First-principles data

ZrPd3Si3 [Cmcm] was studied in r2SCAN, where its volume equals 15.1 Å³/atom. Measurements on it find a volume of 14.91 Å³/atom (295 K, diffraction).
Within r2SCAN, Ti2TaN2 [P4/nmm] is found to have a volume of 11.4 Å³/atom.
Within r2SCAN, Y2Rh3Cu [R-3m] is found to have a volume of 17.2 Å³/atom.
Zn2V4O9 [C2/c] was studied in r2SCAN+U, where its volume equals 10.3 Å³/atom.